r²SCAN predicts that BaAcGaO₄ (I4mm) has a calculated min. direct gap of 3.666 eV. r²SCAN predicts that Hg₃Zn₃S₂Se₄ (P3m1) has a polycrystalline shear modulus in the Voigt-Reuss-Hill approximation of 19.30 GPa, a polycrystalline Young's modulus (Hill) of 52.16 GPa, a stiffness matrix element C11 of 82.43 GPa, a stiffness matrix element C12 of 45.17 GPa and a stiffness matrix element C13 of 40.63 GPa. r²SCAN predicts that PrFeGe₃ (I4mm) has a ρλ product along the least favorable axis of 28.1 ×10⁻¹⁶ Ω m² and a charge-current spin polarization Pj of 55 %. r²SCAN predicts that Sc₄ZnGaAl₂ (R-3m) (remark: metallic, and in good metals electrons carry most of the heat) has a K/G of 1.79, a longitudinal sound velocity vL of 5.94 km/s, a shear wave velocity of 3.36 km/s, a mean acoustic wave velocity of 3.74 km/s, a Debye temperature θD of 418 K and a κ_min of 0.99 W/mK. HSE06+SOC gives the InₓGa₁₋ₓAs (x = 0.0625)/In₀.₅Ga₀.₅As₀.₆₈₇₅P₀.₃₁₂₅ heterojunction grown on GaP₀.₅Sb₀.₅(001) a CBO (second layer − the first layer) of -0.0370 eV, a VBO (first layer − the second layer) of 0.149 eV, a calculated bandgap of the first layer of 0.943 eV and a calculated bandgap of the second layer of 1.05 eV. r²SCAN gives NdMg3 (Fm-3m) an interband part of Im ε(ω) at a photon energy of 3 eV of 12 and an interband part of Im ε(ω) at a photon energy of 5 eV of 4.7. r²SCAN predicts that NiCN2 (P63/mmc) has a mn* parallel to the (001) plane of 3.4 mₑ and an electron effective mass me* along the c direction of 0.72 mₑ. r²SCAN predicts that Cu₄Au₃Zn₂ (P-1) has an E_f of -0.1 eV/atom. r²SCAN+rVV10 with HSE06 band edges predicts that P-3m1 Ge2Sb2Te5(0001) on F-43m VFeSb(110) has a VBO (film − the substrate) of 0.518 eV and a CBO (film − the substrate) of -0.594 eV. DFT-LDA gives silicon ditelluride (Ibam) (at 6 GPa) a softest optical mode frequency at q = 0 (negative if unstable) of 39.17 cm-1. r²SCAN with HSE06 band edges gives the point defect Sr_Y in cubic yttrium sesquioxide (Ia-3) (site 8a at 0 0 0, in the growth that favours it most) (remark: further charges may be stable) a ΔEf(q = +1) with the Fermi energy at the VBM of 2.22 eV, a ΔEf(q = 0) with the Fermi energy at the VBM of 1.79 eV and a ΔEf(q = -1) with the Fermi energy at the VBM of 2.82 eV. r²SCAN predicts that Mg₄RhPd(100) surface (P4/mmm) (terminated by a half-occupied layer of Mg₂Rh, with Mg₂Pd beneath) has a direction-averaged surface stress (tensile positive) of 1.0 N/m. r²SCAN predicts that RbAg(HF₂)₂ (I222) has a Vzz(H) of 0.81 ×10²¹ V/m², an asymmetry parameter η of the H EFG tensor of 0.02, a magnitude of the H quadrupole coupling constant of 0.056 MHz, a highest zero-field quadrupole resonance frequency of the H nuclei of 0.042 MHz, a Vzz(F) of 9.69 ×10²¹ V/m² and an asymmetry parameter η of the F EFG tensor of 0.49. Boltzmann equation in r²SCAN+U predicts that layered lithium chromite (temperature: 300, grain: 20) has a mean relative phonon linewidth at 300 K (BTE, r2SCAN+U) of 1.85 % and a κC/(κP + κC) at T = 300 K (r2SCAN+U phonon BTE) of 1.18 %. r²SCAN gives Lu₂C₂N₄O (C2/c) an average distance from the Lu site to its 8 nearest neighbors of 2.445 Å. r²SCAN+rVV10 gives NaAgCa2Br6 (R3) an energy offset between the first and second valence bands of 0.00 eV. GGA-PBEsol gives AlB2-type hafnium diboride (+0.75% biaxial strain in the (10-10) plane) a cell volume per atom of 10 Å^3/atom. In experiments on unstrained HfB2 (P6/mmm), the volume is 9.90 Å³/atom (diffraction). GGA-PBEsol gives Rb2MgI4 (I4/mmm) (on the lattice of Cs2MgI4) a softest optical mode frequency at q = 0 (negative if unstable) of 19.34 cm-1, a mean high-frequency relative permittivity of 3.338, a static refractive index n(0) averaged over directions of 1.827 and a birefringence Δn (ne − no) of -0.046. r²SCAN+rVV10 predicts that beta-CsBiS₂ has a cell volume per atom of 33 Å^3/atom. r²SCAN+U predicts that Mn₄Nb₂O₉ (P-3c1) has a cell volume per atom of 12 Å^3/atom. Experimentally, Mn4Nb2O9 (P-3c1) has a volume of 11.74 Å³/atom (diffraction). GGA-PBE predicts that aluminum chloride oxide (Pmmn) has an a of 3.171 Å and a c-axis lattice parameter of 8.910 Å. In the lab, it shows a = 3.61, b = 3.62, c = 7.67 Å (diffraction, on the paper's own axes). GGA-PBEsol gives rhombohedral barium metatitanate (+1.6% biaxial strain in the (0001) plane) a softest optical mode frequency at q = 0 (negative if unstable) of 147.0 cm-1. r²SCAN with HSE06 band edges predicts that the point defect Be_B in kotoite-type trimagnesium diborate has a number of singly occupied orbitals in the +1 charge state of 0.00, a number of singly occupied orbitals in the 0 charge state of 1 and a number of singly occupied orbitals in the -1 charge state of 0.00. r²SCAN gives MgZnSi₂O₆ orthopyroxene an E_f of -2.8 eV/atom.